Computed values

[PBEsol] Sc3Cu3SeS5 (#157): hole conductivity effective mass (directional harmonic mean) = 0.474 mₑ, second-order elastic constant C11 = 96.76 GPa, second-order elastic constant C12 = 65.60 GPa, second-order elastic constant C13 = 51.84 GPa, second-order elastic constant C33 = 68.23 GPa
[r²SCAN+U shifted to the HSE06 gap] SrFeO3 (C2/m): n (λ = 589 nm, E at 34° to a) = 1.92, RI (λ = 589 nm, close to the ac-plane normal) = 1.95, refractive index n for 589 nm light polarised at 17° to the c axis = 2.02
[r²SCAN] Al4C2SSe (I-4): heat of formation = -0.68 eV per atom
[PET-OMAD-S (machine-learned potential)] Al2B4N5Sb (#146): Hill shear modulus = 113.9 GPa, polycrystalline Young's modulus (Hill) = 282.5 GPa, second-order elastic constant C11 = 439.6 GPa, second-order elastic constant C12 = 133.3 GPa, second-order elastic constant C13 = 75.65 GPa, second-order elastic constant C33 = 257.6 GPa
[r²SCAN] IrRh4Fe (#47): logarithmic volume derivative of the magnetic moment = 1.71, K = 265 GPa
[r²SCAN+DMFT at 600 K with a fixed double counting, paramagnetic] CuCo3Dy3 (#63) (remark: 4f levels left out; 4f moments left out): DMFT gap in the paramagnetic phase = 0.0 eV, DMFT mass enhancement = 1.50, linear specific-heat coefficient γ (DMFT, per f.u.) = 34.8 mJ/(mol K²), highest DMFT-calculated instantaneous local moment along the quantization axis = 1.43 μ_B, maximum single-axis long-lived local moment of the paramagnetic phase from DMFT = 0.38 μ_B
[r²SCAN with HSE06 band edges] BaZrO3 (barium zirconium oxide) (#140), N_O, crystallographic site 4a located at 0, 0, 0.25: number of unpaired electrons in the +3 charge state = 2, number of unpaired electrons in the +2 charge state = 1, number of unpaired electrons in the +1 charge state = 0.00, number of unpaired electrons in the 0 charge state = 1, number of unpaired electrons in the -1 charge state = 0.00
[r²SCAN] InZr7 (#225): interband ε_2 at 3 eV = 15, interband ε_2 at 5 eV = 6.7
[r²SCAN] In2Hf2N (#166): lowest Γ-point phonon frequency excluding acoustic modes (imaginary reported as negative) = 57.56 cm-1
[r²SCAN with HSE06's shift] amorphous GaSe (atomic ratio Ga:Se = 11:89) (remark: a learned potential made the glass): refractive index at a wavelength of 1550 nm = 2.740
[r²SCAN+rVV10] MoTaS2Se2 (#26), sheet, 2 monolayers: cleavage energy = 0.39 J/m2
[r²SCAN+U] pyrochlore In2Mn2O7: dω/dP of the highest-frequency phonon = 5.6 cm-1/GPa, mode Grüneisen parameter γ of the highest optical phonon = 1.63, lowest Grüneisen parameter among modes from 50 cm-1 upward = 0.36, bulk modulus of elasticity = 219 GPa; vs lab value: bulk modulus = 240 GPa (powder, high-pressure X-ray diffraction)
[PBEsol] Nb2ZrC2 (#15): compression modulus = 215 GPa
[r²SCAN+rVV10] In2Ba6OF (#225): minimum barium–oxygen bond distance d_min = 2.68 Å, minimum barium–fluorine bond distance d_min = 2.82 Å, minimum barium–indium bond distance d_min = 3.89 Å
[rMS-RPBEl] (001) PdTeI surface (#131), slab thickness = 11.2 Å (remark: doubtful: it includes the strain energy of another functional's geometry): γ_surf = 0.04 J/m2
[r²SCAN] chalcopyrite silver aluminium diselenide (#122): relative change in cell parameter a (%) for a relative volume change of 1% = 0.29, Δc/c (%) per 1% ΔV/V = 0.43
[SevenNet-l3i5 (machine-learned potential)] LuCuO2 (P63/mmc): compression modulus = 116 GPa
[HSE06] AlGaCaSe4 (#125): optical permittivity ε_opt = 5.72, index of refraction = 2.39, Δn = 0.207, electronic zero-frequency reflectivity R(0) = 0.168, electronic polarizability α_e = 25.3 Å³ per formula unit
[r²SCAN] Pt5RhY2 (#55): volume-normalized absorption cross section of a small nanosphere in water (400–700 nm) = 10 μm²/μm³, volume-normalized absorption cross section of a small nanosphere in water (700–1350 nm) = 6.0 μm²/μm³
[r²SCAN+U] Ni2MgF6 (#162): Néel point = 9.8 K, magnetic ordering temperature in the mean-field approximation = 17 K, asymptotic Curie temperature = 14 K, total magnon bandwidth W_mag = 8.3 meV, maximum magnon velocity v_max = 0.43 km/s, slowest magnon speed = 0.29 km/s
[HSE06] MgHg3Te4 (Pmn21), (010) surface, ending in MgHgTe2 over Hg2Te2, from the bulk band edges: surface ionization potential (IP) = 5.47 eV
[r²SCAN] PtRh2Y (#166) (remark: metallic, and in good metals electrons carry most of the heat): Pugh's ratio B/G = 2.51, longitudinal sound velocity = 4.94 km/s, shear sound velocity = 2.52 km/s, Debye velocity = 2.83 km/s, Debye temperature θ_D = 324 K, lower limit of lattice thermal conductivity = 0.83 W/m-K
[r²SCAN with spin–orbit coupling] VTi3GaSe8 (#160): local orbital moment on Ti for spin quantisation along the c axis = 0.002 μ_B, local orbital moment on V for spin quantisation along the c axis = -0.013 μ_B, m_orb(Ti) for M ∥ a = -0.003 μ_B, m_orb(V) for M ∥ a = -0.018 μ_B
[r²SCAN+DMFT at 600 K with a fixed double counting] Al6Fe5 (#71): DMFT magnetic-ion character of the band-edge states (lesser of the two edge values, 0 if there is no gap or a broad band defines it) = 0.00 %